[r2SCAN meta-GGA] TaWN2 (space group P3m1), at the lattice parameters of WMoN2: density of states within about 0.2 eV of the Fermi level = 0.722 states/eV per atom, mean Fermi velocity = 2.724 10⁵ m/s, Drude plasma energy (mean over directions) = 4.050 eV, Drude plasma energy (in the basal plane) = 4.385 eV, Drude plasma energy (along c) = 3.278 eV, resistivity times mean free path, ρλ (mean over directions) = 10.09 10⁻¹⁶ Ω m²
[r2SCAN+rVV10] LuRb3P2 (space group Ibam): net magnetic moment = 0.00 μB per atom
[r2SCAN+rVV10] Nb4SiTe2S2 (space group I4/mmm): net magnetic moment = 0.00 μB per atom
[DFT (PBE)] Zn3CdSe4 (space group P-43m), In substituting for Cd, 1 in 4: lattice constant a = 5.887 Å, mean distance from the doped site to its 4 nearest neighbours = 2.672 Å, change in volume per atom = 1.572 %
[SevenNet-0 (machine-learned potential)] AgRh (space group P3m1): volume = 16.2 Å³ per atom
[DFT (PBE)] Sn3Cu (space group C2/m), P = 2 GPa: theoretical band gap = 0.00 eV
[r2SCAN+rVV10] Na4P2Se6 (space group Cmce): net magnetic moment = 0.00 μB per atom
[r2SCAN meta-GGA] Ba2PtGe3 (space group P6/mmm), face: (0 0 1), rich: Ba: surface energy of the lowest termination of (001) where Ba is richest = 0.69 J/m²
[r2SCAN meta-GGA] cubic barium fluoride: formation energy = -4.18 eV per atom [experiment: formation enthalpy -1207.1 kJ/mol (298 K)]
[PET-OMAD-S (machine-learned potential)] delta′-LiAl3 (space group Pm-3m): shear modulus (Hill average) = 41.89 GPa, Young's modulus (Hill average) = 101.8 GPa, elastic constant C11 = 113.9 GPa, elastic constant C12 = 32.53 GPa, elastic constant C44 = 42.73 GPa, Poisson's ratio (Hill average) = 0.215
[r2SCAN meta-GGA] barium hydride (space group Pnma): volume = 18.5 Å³ per atom [experiment: volume 18.54 Å³/atom (diffraction)]
[DFT (PBEsol)] ZrGeTe (space group P4/nmm): net magnetic moment = 0.00 μB per atom
[derived from perturbation theory for the dielectric response (r2SCAN)] Ag2BiInTe4 (space group I-42m): largest principal refractive index = 3.25, mean Born charge of In = 2.79 e
[PBEsol] Si: silicon with 2 Sb added and 1 Si removed, in charge state +1, structure 81d96f: energy from the start = -0.15 eV
[r2SCAN+rVV10] Pt3CuO6 (space group Cmmm): density = 11.17 g/cm³, energy above competing phases = -8 meV/atom, cohesive energy = 4.65 eV/atom, states at Fermi level = 0.15 per eV per atom
[r2SCAN meta-GGA] PtPdEu (space group Cmcm): theoretical band gap = 0.00 eV